Calculated properties

γ-NaAlO₂(101) by r²SCAN => surface formation energy 1.38 J m-2
Cs₂K₃CuAs₂ (space group P6₃/mmc) by r²SCAN+rVV10 => ΔE(VB1–VB2) 0.00 eV
fcc Ag(111) grown on cubic CdF₂(111), coincidence cell 2 by r²SCAN+rVV10 => shortest interatomic distance across the interface 2.43 Å, interface dipole barrier -0.323 eV
LaY₃Se₄ (space group Pm3̄m) by r²SCAN+rVV10 => optical dielectric constant (real part, 633 nm) -4.3, imaginary part of the dielectric function at 633 nm 2.5
M-type GdTaO₄ (space group C2/c) by HSE => calculated Eg 5.73 eV
Ca₅(PO₄)₃Br (space group P6₃/m), temperature: 300 K by r²SCAN => a-axis phonon thermal conductivity κph 1.4 W/(m·K), lattice thermal conductivity along the b axis 1.4 W/(m·K), c-axis lattice thermal conductivity 1.6 W/(m·K)
Hf₃As₄ (space group C2/m) by PET-MAD-S 1.6 (machine-learned potential) => formation energy from the elements -1.03 eV/atom
GdH3 (space group P-3c1) by r²SCAN => conduction-band density-of-states effective mass 0.49 m_e, effective conduction band density of states (300 K) 8.7e+18 cm⁻³, energy offset of the next same-spin conduction band 0.86 eV, mh 0.45 m_e, DOS effective mass m*_DOS (holes) 0.46 m_e, effective density of states at the valence band edge at 300 K 7.8e+18 cm⁻³
NbS₄ (space group C2/c), F(S) center, Wyckoff site 8f, x = 0.23, y = 0.31, z = 0.76, optimal growth conditions for forming this defect by r²SCAN+rVV10 with HSE06 band edges (remark: further charges may be stable) => charge-state 0 formation energy (EF at the VB maximum) 0.97 eV, charge-state -1 formation energy (EF at the VB maximum) 1.47 eV
SrYAgTe₂Se (space group Cmcm) by HSE06 with spin–orbit coupling => thermopower S (undoped, T = 900 K) -17 μV/K
ilmenite-type LiNbO3 (space group R-3), interstitial O, in the growth that favours it most by r²SCAN with HSE06 band edges => charge-state -2 formation energy (EF at the VB maximum) 9.20 eV
defect chalcopyrite ZnGa2Se4 (space group I-4), at 300 K by r²SCAN => phonon thermal conductivity in the a direction inside one 100 nm grain 3.8 W/(m·K), lattice thermal conductivity κL of an individual 100 nm crystallite along the b axis 3.8 W/(m·K), κL along c in a single 100 nm grain 5.0 W/(m·K)
Ti₂Ge₅C₇ (space group R3m), under biaxial strain of +2.4% in the (0001) plane, other dimensions fixed by GGA-PBEsol => calculated smallest direct gap 1.560 eV
CsCl-type IrGa by r²SCAN => bare intraband plasma frequency ħω_p 4.92 eV, lowest-energy plasmon 19.83 eV, absorptance averaged over the solar spectrum in the opaque limit 46 %, VLT (10 nm film) 29 %, average interband dielectric loss factor ε″ over the 800–2500 nm band 24
BiTe4I (space group P3m1) by r²SCAN => ε∞ 16.70, frequency of the lowest Γ-point optical mode 12 cm^-1, highest Γ-point phonon frequency including LO–TO splitting 174 cm^-1
ScZnSn (space group P6₃/mmc) by r²SCAN => interband contribution to ε2 at 0.5 eV 15, interband contribution to ε2 at 0.75 eV 21, interband contribution to ε2 at 1 eV 27, interband contribution to ε2 at 1.25 eV 28, interband contribution to ε2 at 1.5 eV 36, interband contribution to ε2 at 2 eV 23
beta-PbO (space group Pbcm), Bi(Pb) center, at the defect's most favorable μ limit by r²SCAN+rVV10 with HSE06 band edges (remark: further charges may be stable) => charge-state +1 formation energy (EF at the VB maximum) -1.91 eV, charge-state -1 formation energy (EF at the VB maximum) 4.08 eV, charge-state -2 formation energy (EF at the VB maximum) 7.13 eV, charge-state -3 formation energy (EF at the VB maximum) 9.96 eV
BaAl2Ga2O7 (space group P63/m) by GGA-PBEsol => bulk modulus B0 153 GPa
TaMnCoAl (space group F-43m) by r²SCAN => Fröhlich coupling constant α for electrons 0.278, stabilisation energy of the electron polaron 11 meV, m*_pol (electron) 1.3 m_e, Fröhlich coupling constant α for holes 0.219, polaron binding energy Ep (holes) 8.7 meV, hole polaron effective mass 0.89 m_e
C₉H₇N₃OS (space group P1̄) by r²SCAN+rVV10 => dNN(H–N) 1.02 Å, dNN(C–H) 1.08 Å, dNN(C–O) 1.23 Å, dNN(C–N) 1.31 Å, shortest C–C bond length 1.35 Å, dNN(C–S) 1.74 Å
GaN, Be(Ga)–V(N) center by r²SCAN => binding energy (Be(Ga)′ + V(N)••• -> (Be(Ga)-V(N))••, isolated defects minus complex) 2.31 eV, binding energy (Be(Ga)′ + V(N)• -> (Be(Ga)-V(N))×, isolated defects minus complex) 1.21 eV
Y₂MgRu₂ (space group P4/mbm) by r²SCAN => Y 4d orbital occupancy per atom 2.0, DOS-weighted average of E − EF over occupied Y 4d states -2.01 eV, Ru 4d orbital occupancy per atom 7.6, DOS-weighted average of E − EF over occupied Ru 4d states -1.81 eV
Au₆In₅Bi (space group R32) by r²SCAN => calculated density 11.87 g/cm³, average distance from each atom to its closest neighbor 2.804 Å, a 7.545 Å, lattice constant c 16.73 Å, mean nearest-neighbour (NN) distance of bismuth for a coordination number of 6 2.977 Å, mean nearest-neighbour (NN) distance of indium for a coordination number of 6 2.857 Å
KCaSbI₆ (space group P312) by EV93 => electron effective mass 1.30 m_e
fcc Au(100) grown on tetragonal Pb₂ZrTiO₆(110) [perovskite (100)] by r²SCAN+rVV10 (remark: this method failed a lab check: work of separation) => work of separation 1.05 J m-2
K₃Tl₄InBr₈ (space group R3̄m) by r²SCAN shifted to the HSE06 gap with spin–orbit coupling => calculated energy difference ΔE (absorption onset minus band gap) 0.12 eV, absorption threshold for vertical transitions at α = 10 μm⁻¹ 3.34 eV, α_dir(589 nm) 0.00 per μm, photovoltaic efficiency limit of a 0.5 μm film from direct optical transitions 12.5 %
Cu₂TiTe₃ (space group C2/m) by r²SCAN => Vzz(Ti) -2.78 ×10²¹ V/m², titanium electric field gradient (EFG) asymmetry parameter 0.08, absolute value of eQV_zz/h at the titanium nucleus 16.6 MHz, highest NQR transition frequency for Ti 3.55 MHz
Sr₅Mn₂N₆ (space group C2/c) by HSE => calculated Eg 1.51 eV
Ti3Br2Cl4 (space group P3m1) by r²SCAN+D3(BJ) => hole conductivity effective mass (directional harmonic mean) 0.906 m_e
rock-salt LaS (space group Fm3̄m) by r²SCAN => atomic volume 25.6 Å3/atom; vs measured: volume = 24.24 Å³/atom (diffraction)
MnSc2HfSe6 (space group P63/mcm) by r²SCAN+rVV10 => atomic volume 23.7 Å3/atom
Ta₄Co₅As₅ (space group I4̄), O(As) center, 2c site (0, 0.5, 0.25) by r²SCAN with HSE06 band edges => ε(0/+) − Ev 0.79 eV, Ec − ε(0/+) 1.10 eV, ε(-/0) − Ev 0.93 eV, Ec − ε(-/0) 0.96 eV, ε(2-/-) − Ev 1.73 eV, Ec − ε(2-/-) 0.15 eV